When ZnIn₂Se₄ (P-42m) (+1% biaxial strain in the (001) plane) is calculated with PET-OMat-S (machine-learned potential) (remark: without LO-TO splitting), the highest phonon wavenumber at q = 0 (without LO–TO splitting) is 198 cm^-1. We ran r²SCAN on SrGeSeO6 (P312) (remark: without LO-TO splitting) and found that its highest phonon wavenumber at q = 0 (without LO–TO splitting) is 738 cm^-1. When Pb2CrO4 (I4/mmm) is calculated with PBEsol (remark: without LO-TO splitting), the highest phonon wavenumber at q = 0 (without LO–TO splitting) is 515 cm^-1. When Nb₂W₃Al (R-3m) is calculated with PET-OMat-S (machine-learned potential) (remark: without LO-TO splitting), the highest phonon wavenumber at q = 0 (without LO–TO splitting) is 482 cm^-1. We ran MACE-MPA-0 (machine-learned potential) on SnHg₄Se₅ (I-4) (on the lattice of SnCd4Se5) (remark: without LO-TO splitting) and found that its highest phonon wavenumber at q = 0 (without LO–TO splitting) is 148 cm^-1. When KSrBiBr₆ (P312) is calculated with r²SCAN (remark: without LO-TO splitting), the highest phonon wavenumber at q = 0 (without LO–TO splitting) is 155 cm^-1. When Mo4Co3Ni3 (P3m1) is calculated with MACE-MPA-0 (machine-learned potential) (remark: without LO-TO splitting), the highest phonon wavenumber at q = 0 (without LO–TO splitting) is 229 cm^-1. When Gd₅V₂O₁₂ (C2) is calculated with r2SCAN+U (remark: without LO-TO splitting), the highest phonon wavenumber at q = 0 (without LO–TO splitting) is 757 cm^-1. We ran rVV10 on VMo₂TaS₈ (Pmm2) (remark: without LO-TO splitting) and found that its highest phonon wavenumber at q = 0 (without LO–TO splitting) is 403 cm^-1. When CuZnI3Br (P1) is calculated with r2SCAN+D3(BJ) (remark: without LO-TO splitting), the highest phonon wavenumber at q = 0 (without LO–TO splitting) is 221 cm^-1. We ran rVV10 on YVO₄ (I4₁/amd) (remark: without LO-TO splitting) and found that its highest phonon wavenumber at q = 0 (without LO–TO splitting) is 874 cm^-1. In experiments on it, the highest zone-centre phonon is 891 cm⁻¹ (powder, FT-Raman). When LaPt₄Al₃ (R-3m) (+2.25% biaxial strain in the (11-20) plane) is calculated with PET-OMat-S (machine-learned potential) (remark: without LO-TO splitting), the highest phonon wavenumber at q = 0 (without LO–TO splitting) is 315 cm^-1. We ran r²SCAN on AgPbSb (F-43m) (remark: without LO-TO splitting) and found that its highest phonon wavenumber at q = 0 (without LO–TO splitting) is 98 cm^-1. We ran PBEsol on C40 CrSi₂ (+1% uniaxial strain along [0001], other dimensions held) (remark: without LO-TO splitting) and found that its highest phonon wavenumber at q = 0 (without LO–TO splitting) is 474 cm^-1. In the lab, CrSi2 (P6222) shows a highest zone-centre phonon of 456 cm⁻¹ (the highest Raman-active mode, at 295 K, by Raman spectroscopy, on a single crystal). We ran PBEsol on 2H-CuGaO₂ (P6₃/mmc) (+2% uniaxial strain along [0001]) (remark: without LO-TO splitting) and found that its highest phonon wavenumber at q = 0 (without LO–TO splitting) is 712 cm^-1. As measured, unstrained CuGaO2 (rhombohedral delafossite, R-3m) has a highest zone-centre phonon of 729 cm⁻¹ (Raman spectroscopy). When AuCu₃Hg₄ (P4/mmm) (on the lattice of AuCu3Zn4) is calculated with r²SCAN (remark: without LO-TO splitting), the highest phonon wavenumber at q = 0 (without LO–TO splitting) is 272 cm^-1.